{"formula": "B2NP", "sg": "#115", "xc": "LDA", "theoretical minimum direct energy gap [eV]": 0.482}
{"formula": "rhombohedral KNbO3", "sg": "R3m", "case": "+1.5% uniaxial strain along [1-100], other dimensions held", "xc": "vdW-DF2", "theoretical minimum direct energy gap [eV]": 3.292}
{"formula": "SrInGaSnO6", "sg": "#146", "case": "on the lattice of SrAlInSnO6", "xc": "r²SCAN+D3(BJ)-ATM", "theoretical minimum direct energy gap [eV]": 2.726}
{"formula": "InAl3AsSb3", "sg": "#160", "xc": "r²SCAN", "theoretical minimum direct energy gap [eV]": 0.754}
{"formula": "Rb3La3S3Te2Se", "sg": "Cm", "xc": "HISS", "theoretical minimum direct energy gap [eV]": 3.213, "orientationally averaged effective hole mass (harmonic average) [m₀]": 0.687, "polycrystalline shear modulus in the Voigt-Reuss-Hill approximation [GPa]": 20.07, "Young's modulus (Voigt–Reuss–Hill average) [GPa]": 50.29, "VRH Poisson's ratio": 0.253, "polycrystalline P-wave velocity [km/s]": 3.701}
{"formula": "indium aluminum gallium telluride In2AlGaTe4", "sg": "#121", "xc": "GW (G0W0@HSE06)", "theoretical minimum direct energy gap [eV]": 0.568}
{"formula": "CsInO2", "sg": "R3m", "xc": "HSE06", "theoretical minimum direct energy gap [eV]": 3.608}
{"formula": "LaTeCl", "sg": "#129", "xc": "LC-ωPBE", "theoretical minimum direct energy gap [eV]": 5.660}
{"formula": "ordered Cd0.4Zn0.6Se", "sg": "#119", "xc": "HSE06", "theoretical minimum direct energy gap [eV]": 1.899}
{"formula": "Li2GeO3", "sg": "Cc", "xc": "HSE06", "theoretical minimum direct energy gap [eV]": 5.412, "measured": "Li2GeO3 (Cmc21): optical gap = 6.0 eV"}
{"formula": "cesium zinc indium phosphide CsZnInP2", "sg": "#12", "case": "(010) slab, 8.3 Å film", "xc": "HISS", "theoretical minimum direct energy gap [eV]": 1.518}
{"formula": "ScSb3Se4Te2", "case": "two-dimensional structure, +2% uniaxial strain in its plane, at right angles to a shortest lattice vector", "xc": "LAK", "theoretical minimum direct energy gap [eV]": 1.495}
{"formula": "strontium zinc sulfide Sr4ZnS5", "sg": "#139", "xc": "GW (G0W0@PBEsol)", "theoretical minimum direct energy gap [eV]": 2.704}
{"formula": "In2BiSbO8", "sg": "#71", "xc": "SCAN0", "theoretical minimum direct energy gap [eV]": 2.208}
{"formula": "Al4CN2O", "sg": "#121", "case": "at 12 GPa", "xc": "DD-r²SCANH", "theoretical minimum direct energy gap [eV]": 4.367}
{"formula": "cesium barium bromide CsBaBr3", "sg": "#140", "xc": "r²SCAN", "theoretical minimum direct energy gap [eV]": 4.893}
{"formula": "cesium yttrium mercury fluoride CsYHgF6", "sg": "#149", "case": "+2% uniaxial strain along [0001], other dimensions held", "xc": "HSE06", "theoretical minimum direct energy gap [eV]": 5.424}
{"formula": "ScAlO3 (scandium orthoaluminate)", "sg": "#155", "xc": "r²SCAN", "theoretical minimum direct energy gap [eV]": 5.089}
{"formula": "ordered GaP0.6As0.4", "sg": "#44", "xc": "optB88-vdW", "theoretical minimum direct energy gap [eV]": 0.788, "measured": "GaP0.6As0.4 (alloy, F-43m): smallest direct gap = 2.16 eV (polycrystal, 1e+17 carriers per cm³, 300 K, electroreflectance)"}
{"formula": "In3BP4", "sg": "#160", "xc": "r²SCAN+D3(BJ)", "remark": "doubtful: the gap is so narrow that the bands may be crossed or inverted", "theoretical minimum direct energy gap [eV]": 0.052}
{"formula": "scandium titanium oxide Sc4TiO8", "sg": "#12", "case": "+1.5% biaxial strain in the (010) plane, other dimensions held", "xc": "HSE06", "theoretical minimum direct energy gap [eV]": 4.618, "strain energy per atom [meV/atom]": 5.204, "mean in-plane stress σ∥ (positive = tensile) [GPa]": 4.427}
{"formula": "strontium niobium oxide SrNb6O16", "sg": "#38", "xc": "LDA", "theoretical minimum direct energy gap [eV]": 2.306}
{"formula": "Cu4Zn2SiGeS8", "sg": "#5", "case": "+2% uniaxial strain along [010]", "xc": "HSE06", "theoretical minimum direct energy gap [eV]": 2.338}
{"formula": "K2NiF4-type dicalcium germanate", "case": "-1.5% biaxial strain in the (001) plane", "xc": "HSE06", "theoretical minimum direct energy gap [eV]": 5.807, "orientationally averaged effective hole mass (harmonic average) [m₀]": 1.237, "strain energy per atom [meV/atom]": 4.778, "mean in-plane stress σ∥ (positive = tensile) [GPa]": -4.220}
{"formula": "indium gallium aluminum nitride In3GaAlN5", "sg": "#160", "xc": "r²SCAN", "theoretical minimum direct energy gap [eV]": 0.560}
{"formula": "ScWN3", "sg": "P21/m", "case": "(010) surface, 5.2 Å film", "xc": "HSE06", "theoretical minimum direct energy gap [eV]": 2.187}
{"formula": "MgCdSi2As4", "sg": "#82", "case": "+2.4% uniaxial strain along [110]", "xc": "HSE06", "theoretical minimum direct energy gap [eV]": 1.735}
{"formula": "B2PAs", "sg": "#122", "case": "+1.6% uniaxial strain along [001], other dimensions held", "xc": "HSE06", "theoretical minimum direct energy gap [eV]": 2.189, "orientationally averaged effective hole mass (harmonic average) [m₀]": 0.258, "strain energy per atom [meV/atom]": 3.196, "uniaxial tensile stress (negative in compression) [GPa]": 5.202}
{"formula": "Sn3Pb3S2Se4", "sg": "#5", "case": "+1% biaxial strain in the (010) plane, other dimensions held", "xc": "TPSSh", "theoretical minimum direct energy gap [eV]": 0.418}
{"formula": "In8AlGaP6Sb4", "sg": "C2", "case": "+1.5% shear strain between [100] and [010]", "xc": "HSE06", "theoretical minimum direct energy gap [eV]": 0.589, "strain energy per atom [meV/atom]": 0.774, "shear stress [GPa]": 0.591}
{"formula": "Rb2SrSn2S4", "sg": "C2/m", "case": "+2% biaxial strain in the (001) plane", "xc": "WC", "theoretical minimum direct energy gap [eV]": 1.013}
{"formula": "cesium tin gallium fluoride CsSnGaF6", "sg": "#1", "case": "-2.4% uniaxial strain along [001]", "xc": "HSE06", "remark": "doubtful: this method may have relaxed the cell to another structure than the given one", "theoretical minimum direct energy gap [eV]": 6.075}